Calculated properties

Q: What does r²SCAN give for Cu2O (space group I41/amd) (remark: without LO-TO splitting)?
A: The highest Γ-point phonon frequency is 645 cm^-1.
As measured, Cu2O (cuprite, Pn-3m) has a highest zone-centre phonon of 605 cm⁻¹ (single crystal, infrared reflectance with Kramers-Kronig transformation).

Task: estimate the r2SCAN+U result for NiSiO3 (space group C2/c).
Answer: ρ 4.17 g/cc and energy relative to the most stable decomposition products 22 meV/atom